Calculated properties

Calculations on La2FeOsN5 [P4/mmm] with r2SCAN meta-GGA yield a calculated band gap of 0.00 eV.
Calculations on tetragonal lithium aluminum telluride (LiAlTe<sub>2</sub>) [I-42d, no. 122] (start: r²SCAN) with GW (G₀W₀@r²SCAN) yield a calculated band gap of 3.73 eV.
With GW (G₀W₀@PBE), we obtain for cubic boron phosphide (BP) [F-43m, no. 216] (constrained to the BAs lattice) a calculated band gap of 2.15 eV. In the lab, unstrained BP (F-43m) shows a band gap of 2.0 eV (300 K).
With r²SCAN+rVV10, we obtain for Na3(CN2)(N3) [P-1] a calculated band gap of 3.66 eV.
With GGA-PBEsol, we obtain for trigonal Y<sub>2</sub>NH<sub>2</sub> [P-3m1, no. 164] a calculated band gap of 0.00 eV.
Calculations on orthorhombic Ga<sub>2</sub>SnO<sub>4</sub> [Ama2, no. 40] (spin-restricted) with r2SCAN meta-GGA yield a calculated band gap of 2.79 eV.
Calculations on trigonal Lu<sub>2</sub>HgO<sub>2</sub>Cl<sub>4</sub> [P-3m1, no. 164] with HSE06 hybrid DFT yield a calculated band gap of 3.91 eV.
Calculations on tetragonal Hf<sub>2</sub>Pd [I4/mmm, no. 139] (constrained to the Hf<sub>2</sub>Au lattice) with r2SCAN meta-GGA yield a calculated band gap of 0.00 eV.
Calculations on trigonal Tl<sub>12</sub>V<sub>4</sub>As<sub>2</sub>O<sub>21</sub> [P-31m, no. 162] with HSE06 hybrid DFT yield a calculated band gap of 3.29 eV.
Calculations on monoclinic PaOCl<sub>3</sub> [C2/m, no. 12] with r²SCAN+rVV10 yield a calculated band gap of 2.79 eV.
With HSEsol, we obtain for Cs2PdBr2Cl3 [Immm] a calculated band gap of 0.69 eV.
Calculations on Bi [P63/mmc] with rSCAN yield a calculated band gap of 0.00 eV. Measurements on Bi (phase not stated) find a band gap of 0.8 eV (monolayer, planar honeycomb bonded to SiC(0001), topologically nontrivial gap).
Calculations on hexagonal Ba<sub>2</sub>SrBiP [P-6m2, no. 187] with r²SCANh yield a calculated band gap of 1.31 eV.
Calculations on rhombohedral LuGeSe<sub>3</sub> [R-3, no. 148] with HSE06 hybrid DFT yield a calculated band gap of 2.08 eV.
With r²SCAN+SOC, we obtain for Nb2ZrTiN4 [P4mm] (on the lattice of Hf2ZrTiN4) a calculated band gap of 0.00 eV.
Calculations on Mg3As2 [C2/m] with GGA-PBEsol yield a calculated band gap of 0.83 eV. As measured, Mg3As2 (cubic, Ia-3) has a band gap of 2.6 eV.
Calculations on tetragonal TlSn<sub>2</sub>Br<sub>5</sub> [I4/mcm, no. 140] with HSE06 hybrid DFT yield a calculated band gap of 2.98 eV.
With HSE06 hybrid DFT, we obtain for KAg3S2 [C2/m] a calculated band gap of 1.09 eV.
With an optimally tuned hybrid, we obtain for tetragonal Be<sub>3</sub>(SO<sub>4</sub>)<sub>2</sub>Cl<sub>2</sub> [I-4, no. 82] a calculated band gap of 10.94 eV.
Calculations on AlBNP [P3m1] (-1.5% uniaxial strain along [1-100]) with GW (G₀W₀@PBE) yield a calculated band gap of 1.90 eV.
With HSE06 hybrid DFT, we obtain for Pb2GaNbO6 [Amm2] a calculated band gap of 3.24 eV.
Calculations on orthorhombic gallium antimonate (GaSbO<sub>4</sub>) [P2<sub>1</sub>2<sub>1</sub>2, no. 18] with HSE06 hybrid DFT yield a calculated band gap of 3.43 eV.
With DFT-LDA, we obtain for rhombohedral BaSrHfSnO<sub>6</sub> [R-3m, no. 166] (superlattice with a 2 + 2 repeat) a calculated band gap of 2.76 eV.
Calculations on Na2SnSe3 [Cc] with DD-r²SCANH with spin-orbit coupling yield a calculated band gap of 2.79 eV.
Calculations on hcp lanthanum [P6<sub>3</sub>/mmc, no. 194] (at 4 GPa) with WC yield a calculated band gap of 0.00 eV. Experiment gives La (fcc, Fm-3m) at ambient pressure a band gap of 0 eV (a metal, no gap).
Calculations on tetragonal NaAg<sub>2</sub>PS<sub>4</sub> [I-42m, no. 121] with r2SCAN meta-GGA yield a calculated band gap of 2.03 eV.
With DD-r²SCANH with spin-orbit coupling, we obtain for monoclinic Cs<sub>2</sub>Zn<sub>3</sub>TeS<sub>3</sub> [Cc, no. 9] a calculated band gap of 4.28 eV.
With AM05, we obtain for Co4Ni3Cu [Pmmm] (at 6 GPa) a calculated band gap of 0.00 eV.
Calculations on trigonal Ga<sub>3</sub>SbAs<sub>2</sub> [P3m1, no. 156] with B3PW91 (remark: doubtful: the run may have ended in a false, metastable or unconverged electronic or spin state) yield a calculated band gap of 0.00 eV.
With r²SCANh, we obtain for Ba2Hf3O8 [P-4m2] a calculated band gap of 4.77 eV.
With GGA-PBEsol, we obtain for VMoN2 [P-6m2] a calculated band gap of 0.00 eV.
Calculations on Cd2PCl2 [C2/m] (no spin) with r2SCAN meta-GGA yield a calculated band gap of 2.12 eV.